Calculated properties

crystal & space group & system & method & remark & result & lab value \\
\hline
Cu2CrSiSe4 & Fmm2 & - & DFT (r2SCAN) & - & magnetic moment 0.50 Bohr magnetons per atom & - \\
La$_2$RuCuN & P4/mmm, #123 & - & DFT (r2SCAN) & - & Bader volume averaged over La sites 22.4 Å^3; Bader volume averaged over Ru sites 23.3 Å^3; Bader volume averaged over Cu sites 24.9 Å^3; Bader volume averaged over N sites 11.1 Å^3 & - \\
Co0.5Mg0.5CrO4 & Cmcm & random alloy & r2SCAN+U & - & ΔH$_{mix}$ 0.1 meV/atom; interaction parameter Ω 0.003 eV per shared site; net magnetic spin moment μ$_{spin}$ 0.00 Bohr magnetons per atom; mass per unit volume 3.65 g/cc; relative excess volume V^E/V$_{Vegard}$ -0.1 % & - \\
Ba2EuNbO6 & C2/c & - & DFT (r2SCAN) & - & hole effective mass at 19° from the a axis 3.5 m₀; m$_h$* (∥ b) 4.0 m₀; hole effective mass at 19 degrees from the direction perpendicular to the ab plane 4.1 m₀ & - \\
CaBi$_2$B$_4$O$_{10}$ & P-1, #2 & CB electrons & r2SCAN with spin–orbit coupling & - & Seebeck coefficient (1e+18 cm⁻³ doping, 900 K) -729 uV/K; Seebeck coefficient (1e+19 cm⁻³ doping, 900 K) -531 uV/K; Seebeck coefficient (1e+20 cm⁻³ doping, 900 K) -332 uV/K; Seebeck coefficient (1e+21 cm⁻³ doping, 900 K) -127 uV/K & - \\
NbRh$_{0.75}$Fe$_{0.25}$P & Pnma, #62 & random solid solution & DFT (r2SCAN) & - & mass per unit volume 8.63 g/cc & - \\
B2 ruthenium aluminide & Pm-3m, #221 & - & revPBE+D3 & - & ΔH$_f$ -0.70 eV/atom & formation enthalpy = -120 kJ/mol \\
Ca$_2$Ir$_4$CdSi$_3$ & P-4m2, #115 & - & vdW-DF3-opt2 & doubtful: it includes the strain energy of another functional's geometry & ΔH$_f$ -0.68 eV/atom & - \\
cubic NaBr(100)/cubic SnF$_3$(100) interface & - & - & r2SCAN+rVV10 & - & interface separation energy 0.348 J/m²; minimum interfacial distance 2.19 angstrom; interfacial dipole -0.387 eV & - \\
WBC & P2/c & 2 + 2 superlattice & PET-OMAD-S (machine-learned potential) & - & average volume per atom 8.9 Å³/atom & - \\
Na$_3$Sm$_2$TbTe$_6$ & C2/m, #12 & - & hybrid DFT (HSE06) & 4f levels left out & calculated min. direct gap 2.34 eV; calculated E$_{gap}$ with SO coupling 1.42 eV; calculated direct gap E$_g$,dir with spin-orbit coupling included 2.21 eV & - \\
Sn$_2$PtS$_4$Se$_2$ & - & neutral tin monovacancy (VSn) (next to 3 S and 3 Se) in a sheet, 27-atom cell & r2SCAN+SOC & doubtful & VBM depth below vacuum 6.23 eV & - \\
Co$_{4}$YGdB$_{4}$ & P4/mmm, #123 & - & DFT (r2SCAN) & - & average volume per atom 11.9 Å³/atom & - \\
CsLiBeCl$_4$ & P2$_1$/m, #11 & - & r2SCAN+rVV10 & - & V$_{zz}$ at the Cs nucleus 1.88 ×10²¹ V/m²; η of the EFG at Cs 0.70; Cs quadrupolar coupling magnitude 0.156 MHz; Cs NQR frequency ν$_{NQR}$ (highest line) 0.032 MHz; V$_{zz}$ at the Li nucleus -0.017 ×10²¹ V/m²; η of the EFG at Li 0.98 & - \\
Cu3SbSe4 & I-42m & - & r2SCAN+D3 & - & shear modulus (isotropic average) 23.8 GPa; polycrystalline Young's modulus E 64.0 GPa; polycrystalline Poisson's ratio ν 0.345; C$_{11}$ 89.0 GPa; C$_{12}$ 59.2 GPa; C$_{13}$ 58.9 GPa & shear modulus = 19 GPa (298 K), Young's modulus = 53 GPa (298 K), Poisson's ratio = 0.3 (polycrystal, 96.6% dense, 295 K, from measured sound velocities) \\
(20-21)-oriented NiAs-type scandium monotelluride surface & - & - & r2SCAN+rVV10 & - & surface energy γ 0.91 J/m² & - \\
Na2TlRhCl6 & R3 & - & r2SCAN+rVV10 & - & electron effective mass m* 1.50 m₀ & - \\
SnPb4Si & Cm & - & DFT-PBEsol & - & ΔH$_f$ 0.30 eV/atom & - \\
Al2Mo3O12 & Pbcn & Cl on O's site, site 8d at 0.17 0.14 0.19 & r2SCAN with HSE06 band edges & further charges may be stable & (+1/0) CTL above the VBM 3.58 eV; (+1/0) CTL below the CBM 1.71 eV & - \\
PbCd$_5$Te$_6$ & R3, #146 & - & PBE0 & - & calculated E$_g$ 1.71 eV & - \\
CuS2F & C2221 & - & HSE06 with spin–orbit coupling & - & intrinsic conductivity normalised by the relaxation time τ at 300 K 60 ×10¹⁸ per Ω m s; intrinsic conductivity normalised by the relaxation time τ at 600 K 61 ×10¹⁸ per Ω m s; intrinsic conductivity normalised by the relaxation time τ at 900 K 63 ×10¹⁸ per Ω m s & - \\
ErScS$_3$ & Pnma, #62 & - & DFT (r2SCAN) & - & powder d$_{eff}$ 0.00 pm/V; maximum SHG coefficient d for parallel pump and harmonic polarizations 0.00 pm/V & - \\
Nb3Br7Cl & P3m1 & - & hybrid DFT (HSE06) & - & maximum absolute site-projected moment within Nb spheres 0.17 μB & - \\
Li2CdBr4 & P-42m & - & r2SCAN+D3(BJ)-ATM & - & total (electronic + ionic) dielectric constant 5.3 & - \\